AlInSi<sub>2</sub>S<sub>6</sub> in Cm
functional: rVV10
lowest optical phonon frequency at Γ (imaginary shown as negative): 56.44 cm-1

La<sub>3</sub>Ag<sub>6</sub>In<sub>5</sub> in Immm
functional: r²SCAN
mean atoms-in-molecules (AIM) basin volume for La: 24.1 Å3
mean atoms-in-molecules (AIM) basin volume for Ag: 23.0 Å3
mean atoms-in-molecules (AIM) basin volume for In: 24.5 Å3

Sr<sub>3</sub>AlP<sub>3</sub> in Cmce, P on the Al site (P<sub>Al</sub>)
functional: r2SCAN+rVV10 with HSE06 band edges
remark: further charges may be stable
transition level (2+/0) above E<sub>v</sub>: 0.94 eV
transition level (2+/0) below E<sub>c</sub>: 0.86 eV
acceptor level (0/1−) above E<sub>v</sub>: 1.63 eV
acceptor level (0/1−) below E<sub>c</sub>: 0.17 eV

MgCdO<sub>2</sub> in Cm
functional: r2SCAN with spin–orbit coupling
intrinsic electrical conductivity divided by the relaxation time at 900 K: 0.0014 ×10¹⁸ per Ω m s

polar orthorhombic HfO<sub>2</sub> in Pca2<sub>1</sub>, complex of a F dopant on an O site and a Hf vacancy defect (F<sub>O</sub>–Vac<sub>Hf</sub>)
functional: PBE0
remark: F_O–v_Hf(+1) can rearrange into a lower defect; the host may rearrange around F_O–v_Hf(+1); the host may rearrange around F_O–v_Hf(0); F_O–v_Hf can rearrange into a lower defect
donor level (1+/0) above E<sub>v</sub>: 1.54 eV

C<sub>4</sub>H<sub>6</sub>CuN<sub>6</sub>S<sub>2</sub> in P2<sub>1</sub>/c
functional: r2SCAN+rVV10
atomic volume: 11 A^3/atom
measured: volume = 11.22 Å³/atom (150 K, diffraction)

TiIrAl<sub>2</sub> in I-4m2, (100) surface, 5.8 Å film
functional: r²SCAN
workfunction: 4.3 eV

cinnabar-type HgSe in P3<sub>2</sub>21
functional: r²SCAN
theoretical widest DOS gap near the Fermi level E<sub>F</sub>: 1.359 eV
theoretical energy gap between occupied and unoccupied states: 1.359 eV
measured: HgSe (F-43m): band gap = 0.0 eV (zero-gap material)